Task: estimate the DFT-r2SCAN result for orthorhombic MgSiN2 (space group Pna21).
Answer: average linear thermal expansion coefficient at 300 K 4.0 ppm/K, average linear CTE (300–1000 K) 5.8 ppm/K, mean linear CTE at 300 K (full QHA) 4.0 ppm/K, Grüneisen parameter γ at 300 K 0.91, (∂P/∂T)_V at 300 K 2.1 MPa/K and relative volume increase due to zero-point motion 0.85 % of volume
When it is measured, the linear thermal expansion coefficient is 3.82 10⁻⁶/K (polycrystal, 300 K).

Task: estimate the DFT-r2SCAN result for alpha-CuInSe2.
Answer: average linear thermal expansion coefficient at 300 K 8.8 ppm/K, average linear CTE (300–1000 K) 9.3 ppm/K, mean linear CTE at 300 K (full QHA) 9.4 ppm/K, Grüneisen parameter γ at 300 K 0.99, (∂P/∂T)_V at 300 K 1.6 MPa/K and relative volume increase due to zero-point motion 0.41 % of volume
In experiments on CuInSe2 (I-42d), the linear thermal expansion coefficient is 6.6 10⁻⁶/K (chalcopyrite, 300 K).